Calculated properties

## V2Ru5As (space group Pbam)
r2SCAN meta-GGA results
remark: metallic, and in good metals electrons carry most of the heat
B/G: 2.27
longitudinal wave speed c_L: 6.43 km s⁻¹
S-wave velocity V_S: 3.39 km s⁻¹
average sound velocity: 3.79 km s⁻¹
Θ_D: 474 K
minimum lattice thermal conductivity κ_min: 1.3 W/m-K

## W3Al2Si4 (space group C2)
r2SCAN meta-GGA results
imaginary dielectric function ε_2 (interband only) at 0.5 eV: 26
imaginary dielectric function ε_2 (interband only) at 0.75 eV: 15
imaginary dielectric function ε_2 (interband only) at 1 eV: 8.2
imaginary dielectric function ε_2 (interband only) at 1.25 eV: 5.0
imaginary dielectric function ε_2 (interband only) at 1.5 eV: 6.0
imaginary dielectric function ε_2 (interband only) at 2 eV: 14

## EuCd (space group Pm-3m)
r2SCAN meta-GGA results
net spin moment: 0.00 μB/atom

## Sc8CO3S3 (space group R-3m)
r2SCAN meta-GGA results
Sc–O nearest-neighbor distance: 2.25 angstrom
Sc–C nearest-neighbor distance: 2.27 angstrom
Sc–S nearest-neighbor distance: 2.54 angstrom

## Hf2In3 (space group Fdd2)
r2SCAN meta-GGA results
average interband contribution to Im(ε) in the 800–2500 nm range: 32

## SiC (silicon carbide) (space group P-4m2)
optB86b-vdW results
computed bandgap: 0.00 eV
lab value: SiC (8-layer polytype, P63mc): band gap 2.8 eV (optical)

## Sc3Co7Zn2 (space group R-3m)
r2SCAN meta-GGA results
mean atomic volume: 13.8 Å3/atom

## Zr5Ti2In5 (space group C2/m)
r2SCAN meta-GGA results
DOS at E_F: 0.48 per eV per atom

## Cr5SnSe8 (space group Cm)
r2SCAN meta-GGA results
1D u_rms(Cr) at 298 K: 0.092 angstrom
1D u_rms(Sn) at 298 K: 0.255 angstrom
1D u_rms(Se) at 298 K: 0.096 angstrom

## rutile vanadium dioxide, 90° spiral spin structure
DFT-LDA results
computed bandgap: 0.00 eV
lab value: VO2 (phase not stated): band gap 0.61 eV (semiconducting phase, from analysis of transport data, electrical measurements)

## K2B6H6 (potassium hexahydro-closo-hexaborate) (space group Fm-3m)
r2SCAN meta-GGA results
Fröhlich coupling constant α for electrons: 4.05
polaron binding energy for electrons: 104 meV
electron polaron mass: 2.8 mₑ
mean longitudinal optical phonon energy: 24 meV

## Cs2LiPuI6 (space group C2/m)
r2SCAN+rVV10 results
net spin moment: 0.00 μB/atom